Calculated properties

Formula; Symmetry; System; Method; Remark; Result; expt.
Co3CuAg4; P3m1; -; PBEsol+DMFT; -; Sommerfeld coefficient γ 87.60 mJ/(mol K²); -
Sc3Pd2; P4/mmm, no. 123; -; r2SCAN; -; "ΔE_hull 49 meV per atom; E_coh 4.77 eV atom⁻¹; density of states at the Fermi level 0.66 per eV per atom; γ_band 7.80 mJ/(mol K²); mass density 5.96 g/cm^3"; -
MnTaWO6; P4_2nm, no. 102; -; r2SCAN+U; -; "vibrational contribution to the entropy at 50 K 11.7 J/(mol K); vibrational contribution to the entropy at 100 K 44.1 J/(mol K); vibrational contribution to the entropy at 200 K 116.1 J/(mol K); vibrational contribution to the entropy at 298 K 177.3 J/(mol K); vibrational contribution to the entropy at 600 K 312.3 J/(mol K); vibrational contribution to the entropy at 1000 K 421.2 J/(mol K)"; -
BaIn; Cmmm, no. 65; -; r2SCAN; -; "ΔE_hull 28 meV per atom; E_coh 2.77 eV atom⁻¹; density of states at the Fermi level 0.60 per eV per atom; γ_band 2.82 mJ/(mol K²); mass density 5.54 g/cm^3"; -
Ni2AgAl3; P2/m, no. 10; -; PBEsol+DMFT; -; Sommerfeld coefficient γ 3.876 mJ/(mol K²); -
Y2NiCu; Amm2, no. 38; -; r2SCAN; -; "ΔE_hull 5 meV per atom; E_coh 4.51 eV atom⁻¹; density of states at the Fermi level 0.62 per eV per atom; γ_band 5.80 mJ/(mol K²); mass density 6.00 g/cm^3"; -
TiVRh; Cmmm, no. 65; -; r2SCAN; -; "ΔE_hull 16 meV per atom; E_coh 5.49 eV atom⁻¹; density of states at the Fermi level 0.53 per eV per atom; γ_band 3.72 mJ/(mol K²); mass density 7.76 g/cm^3"; -
HfNi2Si2; I4/mmm; -1% uniaxial strain along [001]; PBEsol+DMFT; -; Sommerfeld coefficient γ 5.645 mJ/(mol K²); -
Ba2Ir3O10; C2/m; -; r2SCAN; -; "ΔE_hull 28 meV per atom; E_coh 5.08 eV atom⁻¹; density of states at the Fermi level 0.17 per eV per atom; γ_band 6.0 mJ/(mol K²); mass density 8.59 g/cm^3; DFT+SOC formation energy -1.514 eV atom⁻¹"; -
MgScCu2; P6_3/mmc, no. 194; -; PBEsol; -; "minimum optical phonon frequency ω_min at the Γ point (imaginary modes negative) 95.37 cm⁻¹; average linear thermal expansion coefficient at 300 K 14.70 ppm/K; Grüneisen coefficient at a temperature of 300 K 1.574; molar heat capacity at constant pressure and 300 K 97.52 J/(mol K); entropy (298.15 K) 132.88 J/(mol K)"; -
NbPd2Al3; P4/mmm; -; r2SCAN; -; "ΔE_hull 62 meV per atom; E_coh 4.96 eV atom⁻¹; density of states at the Fermi level 0.28 per eV per atom; γ_band 4.02 mJ/(mol K²); mass density 7.13 g/cm^3"; -
ScZr5Cu6; Immm, no. 71; -; r2SCAN; -; "ΔE_hull 39 meV per atom; E_coh 4.80 eV atom⁻¹; density of states at the Fermi level 0.60 per eV per atom; γ_band 16.9 mJ/(mol K²); mass density 7.08 g/cm^3"; -
B2 rhodium aluminide (RhAl); Pm-3m, no. 221; -; PBEsol+DMFT; -; Sommerfeld coefficient γ 1.188 mJ/(mol K²); -
magnesium tin nitride (MgSnN2); P3m1, no. 156; -; r2SCAN; -; "minimum optical phonon frequency ω_min at the Γ point (imaginary modes negative) 134.2 cm⁻¹; average linear thermal expansion coefficient at 300 K 4.494 ppm/K; linear thermal expansion coefficient perpendicular to the c axis at 300 K 4.388 ppm/K; α_c at 300 K 4.707 ppm/K; Grüneisen coefficient at a temperature of 300 K 0.794; molar heat capacity at constant pressure and 300 K 73.72 J/(mol K)"; -
vanadium(IV) sulfide (VS2); R-3m, no. 166; (0001) in-plane biaxial strain of +1.6%; PBEsol+DMFT; -; Sommerfeld coefficient γ 10.173 mJ/(mol K²); -
CaLa2Cu2Zn2Si4; Immm, no. 71; -; r2SCAN; -; "ΔE_hull 47 meV per atom; E_coh 4.15 eV atom⁻¹; density of states at the Fermi level 0.36 per eV per atom; γ_band 9.2 mJ/(mol K²); mass density 5.28 g/cm^3"; -
silver indium disulfide (AgInS2); P3m1, no. 156; -; PBEsol; -; entropy (298.15 K) 153.64 J/(mol K); -
HfNiRhZn; F-43m; -; r2SCAN; -; "ΔE_hull 71 meV per atom; E_coh 5.08 eV atom⁻¹; density of states at the Fermi level 0.65 per eV per atom; γ_band 6.12 mJ/(mol K²); mass density 11.62 g/cm^3; DFT+SOC formation energy -0.601 eV atom⁻¹"; -
AlB2-type niobium diboride (NbB2); P6/mmm, no. 191; -; LDA; -; "minimum optical phonon frequency ω_min at the Γ point (imaginary modes negative) 439.1 cm⁻¹; average linear thermal expansion coefficient at 300 K 5.396 ppm/K; linear thermal expansion coefficient perpendicular to the c axis at 300 K 3.038 ppm/K; α_c at 300 K 10.11 ppm/K; Grüneisen coefficient at a temperature of 300 K 1.688; molar heat capacity at constant pressure and 300 K 49.08 J/(mol K)"; linear thermal expansion coefficient 7.9 10⁻⁶/K (293 to 1273 K), linear thermal expansion coefficient 5.51 10⁻⁶/K (polycrystal, in the basal plane, 298 to 1023 K, high-temperature X-ray diffraction), linear thermal expansion coefficient 8.5 10⁻⁶/K (powder, along c, 300 K, high-temperature X-ray diffraction), heat capacity 48 J/(mol K) (hexagonal)
CuRuF6; P-1, no. 2; -; r2SCAN; -; "vibrational contribution to the entropy at 50 K 14.4 J/(mol K); vibrational contribution to the entropy at 100 K 51.2 J/(mol K); vibrational contribution to the entropy at 200 K 126.4 J/(mol K); vibrational contribution to the entropy at 298 K 187.2 J/(mol K); vibrational contribution to the entropy at 600 K 312.0 J/(mol K); vibrational contribution to the entropy at 1000 K 410.4 J/(mol K)"; -
Hf3C2N; I4/mmm; -; PET-OMAD-S (machine-learned potential); -; "minimum optical phonon frequency ω_min at the Γ point (imaginary modes negative) 126.3 cm⁻¹; average linear thermal expansion coefficient at 300 K 6.105 ppm/K; Grüneisen coefficient at a temperature of 300 K 1.662; molar heat capacity at constant pressure and 300 K 115.98 J/(mol K); entropy (298.15 K) 127.08 J/(mol K)"; -
Cu2AgZn6; C2/m, no. 12; -; r2SCAN; -; "ΔE_hull 59 meV per atom; E_coh 2.20 eV atom⁻¹; density of states at the Fermi level 0.18 per eV per atom; γ_band 3.87 mJ/(mol K²); mass density 8.48 g/cm^3"; -
ScNbRh6; P-6m2, no. 187; -; r2SCAN; -; "ΔE_hull 30 meV per atom; E_coh 5.98 eV atom⁻¹; density of states at the Fermi level 0.65 per eV per atom; γ_band 12.32 mJ/(mol K²); mass density 10.7 g/cm^3"; -
MgNiRhZn; F-43m, no. 216; -; r2SCAN; -; "ΔE_hull 16 meV per atom; E_coh 3.67 eV atom⁻¹; density of states at the Fermi level 0.41 per eV per atom; γ_band 3.84 mJ/(mol K²); mass density 7.91 g/cm^3"; -
CrCo3Ir12; P4/mmm, no. 123; -; r2SCAN; -; "ΔE_hull 40 meV per atom; E_coh 6.48 eV atom⁻¹; density of states at the Fermi level 0.90 per eV per atom; γ_band 34.1 mJ/(mol K²); mass density 19.36 g/cm^3; DFT+SOC formation energy -0.037 eV atom⁻¹"; -
Ta2Ti2VN5; P-6m2; -; PBEsol+DMFT; -; Sommerfeld coefficient γ 16.23 mJ/(mol K²); -
dizirconium silicide (Zr2Si); I4/mcm, no. 140; -; r2SCAN, quasi-harmonic to first order, at constant pressure, with the electrons' part, if any; -; constant-pressure heat capacity C_p at 300 K computed with the r2SCAN functional 69.9 J/(mol K); -
Sr2Pd3O8; R-3m; -; r2SCAN; -; "vibrational contribution to the entropy at 50 K 16 J/(mol K); vibrational contribution to the entropy at 100 K 56 J/(mol K); vibrational contribution to the entropy at 200 K 152 J/(mol K); vibrational contribution to the entropy at 298 K 240 J/(mol K); vibrational contribution to the entropy at 600 K 434 J/(mol K); vibrational contribution to the entropy at 1000 K 593 J/(mol K)"; -
Ni5Sb2:Fe,Sn (4 Fe_Ni per 20 Ni sites, 2 Sn_Sb per 8 Sb sites); -; -; r2SCAN; it fails the test of stability; "volume change vs. the unreacted elements -17.29 %; enthalpy of formation -0.0746 eV/atom; reaction energy for formation from competing phases 0.1288 eV/atom"; -
Ni2Cu7Zn3; I4/mmm, no. 139; -; r2SCAN; -; "ΔE_hull 33 meV per atom; E_coh 3.49 eV atom⁻¹; density of states at the Fermi level 0.35 per eV per atom; γ_band 10.0 mJ/(mol K²); mass density 9.00 g/cm^3"; -
La2Ru5Ga9; I4/mmm, no. 139; -; r2SCAN; -; "ΔE_hull 3 meV per atom; E_coh 4.58 eV atom⁻¹; density of states at the Fermi level 0.25 per eV per atom; γ_band 9.6 mJ/(mol K²); mass density 8.82 g/cm^3"; -
Mg2Tc; P4/nmm; -; r2SCAN, harmonic, at constant volume; -; C_V(298 K) from r2SCAN harmonic phonons 68.4 J/(mol K); -